First-principles data

- CuCo₄Ti [F-43m, no. 216]: r²SCAN (remark: doubtful) volume 12.0 Å³/atom
- Al₃Ga₄SbAs₆ [R3m, no. 160]: PBEsol volume 23.7 Å³/atom
- CaCs₂Te₂ [Ibam, no. 72]: r²SCAN+rVV10 volume 49.1 Å³/atom
- K2CdCl3F [Immm]: r²SCAN+rVV10 volume 25.4 Å³/atom
- BaGe₂ (barium digermanide) [P4₃32, no. 212]: HSE06 volume 27.8 Å³/atom; vs measured: BaGe2 (I41/amd): volume 27.93 Å³/atom (diffraction)
- ZnCdO₂ [C2/m, no. 12]: r²SCAN volume 11.4 Å³/atom
- rock-salt magnesia: PET-MAD-S 1.6 (machine-learned potential) volume 9.3 Å³/atom; vs measured: volume 9.33 Å³/atom (diffraction)
- YNbF6 [P21/m]: r²SCAN+rVV10 volume 14.6 Å³/atom
- Ni₄CoMn₅ [P4/m, no. 83]: PBEsol volume 11.7 Å³/atom
- Pb₄GeSn₃ [Cmm2, no. 35], +3.6% axial strain in the [001] direction: HSE06 volume 37.1 Å³/atom
- Co₃MoNb₄ [P4/mmm, no. 123]: PET-OMat-S (machine-learned potential) volume 15.3 Å³/atom
- Rb2PaTe3O12 [R-3m]: r²SCAN volume 16.5 Å³/atom